Calculated properties

Task: estimate the r2SCAN result for Hf3Si5 [Fdd2].
Answer: magnetization M 0.00 μB/atom

Q: What does r²SCAN+U+rVV10 give for RbAgMnCl4 [P21/m]?
A: The magnetization M is 0.00 μB/atom.

Q: What does r²SCAN+rVV10 give for RuLaSi [P4/nmm, tetragonal]?
A: The magnetization M is 0.00 μB/atom.

Q: What does r2SCAN give for Al$_{5}$Mn$_{2}$Sc [I4/mmm, tetragonal]?
A: The magnetization M is 0.00 μB/atom.

Q: What does r²SCAN+rVV10 give for GeTe2 [Ibam]?
A: The magnetization M is 0.00 μB/atom.

Task: estimate the r²SCAN+rVV10 result for CrGeTe$_{3}$ [R$\bar{3}$, rhombohedral].
Answer: magnetization M 0.60 μB/atom
In experiments on it, the saturation moment per atom is 0.6 μB (layered van der Waals honeycomb, single crystal, 2 K, isothermal magnetization).

Q: What does mBEEF give for ZnFe$_{4}$Ti [F$\bar{4}$3m, cubic] ((110)-plane biaxial strain: +1.6%, cell clamped out of plane) (remark: doubtful)?
A: The magnetization M is 1.12 μB/atom.

Q: What does r2SCAN give for Hf$_{6}$Li$_{3}$N$_{8}$ [P$\bar{3}$m1, trigonal]?
A: The magnetization M is 0.00 μB/atom.

Task: estimate the r²SCAN+U result for Cu$_{3}$Mn$_{2}$F$_{12}$·12H$_{2}$O [P$\bar{1}$, triclinic].
Answer: magnetization M 0.09 μB/atom

Task: estimate the SCAN+rVV10 result for VMoTe$_{4}$ [P$\bar{3}$m1, trigonal].
Answer: magnetization M 0.17 μB/atom

Task: estimate the r2SCAN result for Ti2NbMo2 [R-3m].
Answer: magnetization M 0.06 μB/atom

Q: What does r2SCAN give for tau-boride Co$_{21}$Hf$_{2}$B$_{6}$?
A: The magnetization M is 0.95 μB/atom.

Q: What does r²SCAN+rVV10 give for La$_{2}$Na$_{4}$Br$_{9}$ [P$\bar{3}$c1, trigonal]?
A: The magnetization M is 0.07 μB/atom.

Q: What does HSE06 give for Ni3In [P63/mmc]?
A: The magnetization M is 0.43 μB/atom.

Task: estimate the r2SCAN result for Ag$_{2}$Mg$_{5}$Sb$_{4}$ [I$\bar{4}$, tetragonal].
Answer: magnetization M 0.00 μB/atom

Task: estimate the r2SCAN result for RuEuTeO$_{6}$ [P$\bar{3}$1c, trigonal].
Answer: magnetization M 0.56 μB/atom

Q: What does mBEEF give for Mn$_{4}$Ca$_{2}$N$_{2}$AsP [Amm2, orthorhombic] (remark: not the ground state)?
A: The magnetization M is 0.65 μB/atom.

Task: estimate the r2SCAN result for MnZrAs$_{2}$ [P4/nmm, tetragonal].
Answer: magnetization M 0.88 μB/atom

Q: What does HSEsol give for InZnHgAgSeS$_{3}$ [P1, triclinic]?
A: The magnetization M is 0.00 μB/atom.

Q: What does HISS give for Pd$_{6}$TiGe$_{6}$ [P6/mmm, hexagonal]?
A: The magnetization M is 0.15 μB/atom.

Task: estimate the LDA result for Ta$_{2}$Mo$_{2}$S$_{3}$Te$_{5}$ [P3m1, trigonal] (lattice parameters set to Mo$_{2}$V$_{2}$S$_{3}$Te$_{5}$ values).
Answer: magnetization M 0.00 μB/atom

Task: estimate the r²SCAN+rVV10 result for Pt2SnBi [Pmmn].
Answer: magnetization M 0.00 μB/atom

Q: What does r2SCAN give for Fe$_{4}$ZrY [F$\bar{4}$3m, cubic]?
A: The magnetization M is 1.16 μB/atom.

Task: estimate the r2SCAN result for Fe4BAs2 [I4/mcm].
Answer: magnetization M 1.34 μB/atom

Q: What does r2SCAN give for SnRh$_{2}$U$_{2}$ [P4/mbm, tetragonal] (+3% biaxial strain parallel to (001))?
A: The magnetization M is 0.77 μB/atom.

Task: estimate the r²SCAN+U result for Pu$_{2}$CaF$_{7}$ [R$\bar{3}$m, rhombohedral].
Answer: magnetization M 1.10 μB/atom

Task: estimate the HSE06 result for Al$_{2}$Co$_{3}$V [P4/mmm, tetragonal].
Answer: magnetization M 0.45 μB/atom

Task: estimate the r²SCAN+rVV10 result for Zn$_{2}$HgSe$_{3}$ [Imm2, orthorhombic].
Answer: magnetization M 0.00 μB/atom

Q: What does r2SCAN give for PbNb2F11 [Ibam]?
A: The magnetization M is 0.07 μB/atom.

Task: estimate the r²SCAN+U result for V$_{6}$In$_{5}$AgO$_{24}$ [P$\bar{1}$, triclinic].
Answer: magnetization M 0.00 μB/atom

Task: estimate the r2SCAN result for SrAgF6 [P-1].
Answer: magnetization M 0.00 μB/atom

Task: estimate the r²SCAN+rVV10 result for Fe3GeTe2 [P63/mmc].
Answer: magnetization M 1.16 μB/atom
Experimentally, it has a saturation moment per atom of 0.7391 μB (2 K, vibrating-sample magnetometry).